Formation energy: calculated and measured

Fe2Al4Si5O18 (Cccm). Calculations give -2.992 eV/atom with r2SCAN+U. In the lab it is -8471 kJ/mol, or -3.0273 eV/atom (formation enthalpy, ferrocordierite, 298 K) and -2019.7 kcal/mol, or -3.0201 eV/atom (formation enthalpy, ferrocordierite).

monoclinic Y2WO6. Calculations give -3.32 eV/atom with r2SCANh, -3.134 eV/atom with HSE06, -3.375 eV/atom with r2SCAN+rVV10 and -3.321 eV/atom with r²SCAN. Measurements give -2929 kJ/mol, or -3.373 eV/atom (formation enthalpy).

Nd2W3O12 (C2/c). Calculations give -2.659 eV/atom with HSE06 and -2.842 eV/atom with r²SCAN. In the lab it is -4580.6 kJ/mol, or -2.7926 eV/atom (formation enthalpy).

MgI2 (P-3m1). Calculations give -1.068 eV/atom with PBE. In the lab it is -364 kJ/mol, or -1.26 eV/atom (formation enthalpy, trigonal) and -366.94 kJ/mol, or -1.2677 eV/atom (formation enthalpy, 298 K).

AuPb3 (I-42m). Calculations give -0.046 eV/atom with PET-OMAD-S (machine-learned potential), -0.065 eV/atom with r²SCAN, -0.051 eV/atom with PBEsol and -0.057 eV/atom with r2SCAN+rVV10. In the lab it is -6.41 kJ/mol, or -0.0166 eV per atom (formation enthalpy, at 298 K, by solution calorimetry in liquid lead) and -6.399 kJ/mol, or -0.01658 eV/atom (formation enthalpy, 298 K, drop solution calorimetry in liquid lead).

bixbyite-type Sm2O3. Calculations give -3.566 eV/atom with HSE06, -3.729 eV/atom with r²SCAN and -3.479 eV/atom with PBEsol. Experiment gives -1827 kJ/mol, or -3.787 eV/atom (formation enthalpy, powder, 298.15 K, calorimetry) and -1827.4 kJ/mol, or -3.7879 eV/atom (formation enthalpy, cubic, 298 K).

spinel Co3S4. Calculations give -0.541 eV/atom with r²SCAN, -0.625 eV/atom with HSE06, -0.57 eV/atom with PBEsol, -0.635 eV/atom with PBE0 and -0.715 eV/atom with LDA. Experiment gives -347.5 kJ/mol, or -0.5145 eV/atom (formation enthalpy, linnaeite, 298 K), -360 kJ/mol, or -0.53 eV/atom (formation enthalpy, 298 K, thermochemical tables) and -359 kJ/mol, or -0.5315 eV/atom (formation enthalpy, cubic, 298 K).

orthorhombic SiSe2 (Ibam). Calculations give -0.459 eV/atom with PBE, -0.517 eV/atom with r²SCAN, -0.375 eV/atom with LDA, -0.407 eV/atom with PBEsol and -0.542 eV/atom with PBE0. Experiment gives -180 kJ/mol, or -0.61 eV/atom (formation enthalpy, 298 K, thermochemical tables).

B4Si (R-3m). Calculations give 0.178 eV/atom with MACE-MPA-0 (machine-learned potential), 0.276 eV/atom with r2SCAN+SOC, 0.276 eV/atom with r²SCAN, 0.237 eV/atom with PBEsol and 0.247 eV/atom with LDA. Experiment gives -86.56 kJ/mol, or -0.1794 eV/atom (formation enthalpy, 298 K).

vasilite (Pd16S7). Calculations give -0.315 eV/atom with PBEsol, -0.16 eV/atom with the learned potential PET-MAD, at its own relaxed structure and not DFT's and -0.315 eV/atom with r²SCAN. In the lab it is -579 kJ/mol, or -0.261 eV per atom (formation enthalpy, at 298 K, by high-temperature mixing calorimetry).

CdI2-type TiCl2 (P-3m1). Calculations give -1.543 eV/atom with PBE+D3, -1.558 eV/atom with PBEsol, -1.825 eV/atom with SCAN, -1.476 eV/atom with PBE and -1.746 eV/atom with LDA. Measurements give -515.7 kJ/mol, or -1.782 eV/atom (formation enthalpy, 298 K) and -513.8 kJ/mol, or -1.775 eV/atom (formation enthalpy, 298 K).

Pb(SCN)2 (C2/c). Calculations give 0.044 eV/atom with r2SCAN+rVV10, 0.01 eV/atom with r²SCAN, 0.123 eV/atom with PBEsol and 0.114 eV/atom with PET-OMAD-S (machine-learned potential). In the lab it is 27.5 kcal/mol, or 0.17 eV/atom (formation enthalpy, 298 K) and 115.06 kJ/mol, or 0.17036 eV/atom (formation enthalpy).

CePO4 (P21/c). Calculations give -2.97 eV/atom with PBEsol, -3.272 eV/atom with r2SCAN+D3, -3.227 eV/atom with LDA, -3.18 eV/atom with HSE06 and -2.915 eV/atom with PBE. Experiment gives -1964 kJ/mol, or -3.392 eV/atom (formation enthalpy, powder, 298 K, oxide melt solution calorimetry), -464.6 kcal/mol, or -3.358 eV/atom (formation enthalpy, monazite) and -1939 kJ/mol, or -3.349 eV/atom (formation enthalpy, monoclinic).

YbPb3 (Pm-3m). Calculations give -0.413 eV/atom with r²SCAN. In the lab it is -152.4 kJ/mol, or -0.3949 eV/atom (formation enthalpy, 298 K, Knudsen effusion mass spectrometry) and -154 kJ/mol, or -0.399 eV/atom (formation enthalpy, 300 K, calorimetry).

zinc-blende CdTe (F-43m). Calculations give -0.462 eV/atom with PBE, -0.379 eV/atom with PBEsol, -0.593 eV/atom with HSE06, -0.607 eV/atom with PBE0 and -0.568 eV/atom with r²SCAN. Experiment gives -24.1 kcal/mol, or -0.523 eV/atom (formation enthalpy), -22.1 kcal/mol, or -0.479 eV/atom (formation enthalpy, zincblende) and -23 kcal/mol, or -0.499 eV/atom (formation enthalpy).

NaAl(CO3)(OH)2 (Imma). Calculations give -1.853 eV/atom with PBE+D3(BJ), -1.909 eV/atom with HSE06, -2.173 eV/atom with LDA, -1.97 eV/atom with r²SCAN and -2.008 eV/atom with MACE-MPA-0 (machine-learned potential). In the lab it is -1964 kJ/mol, or -2.0355 eV/atom (formation enthalpy, dawsonite, 298.15 K) and -1963 kJ/mol, or -2.035 eV/atom (formation enthalpy, powder, 298 K, HCl solution calorimetry).